DFT results

Pd4CuGa [C2/m] was studied in PBEsol, where its mean atomic volume equals 13.9 Å³ per atom. Within r²SCAN, Sr2MgPt3Ga4 [P-4m2] is found to have a mean atomic volume of 20.4 Å³ per atom. SrBi3Ru4O14 [C2] was studied in r²SCAN, where its mean atomic volume equals 12.7 Å³ per atom. Within r²SCAN, orthorhombic MnCoSi [Pnma] is found to have a mean atomic volume of 12.0 Å³ per atom. In the lab, it shows a volume of 12.27 Å³/atom (diffraction).